Simulation summary

formula; symmetry; functional; Ce(III) luminescence Stokes shift (est.) [eV]; predicted full width at half maximum of each of the two Ce³⁺ emission sub-bands at 300 K [meV]
NaLa(CN2)2; I422; an estimate of Ce³⁺'s light (r²SCAN+U ΔSCF and a learned potential's force constants); 0.17; 168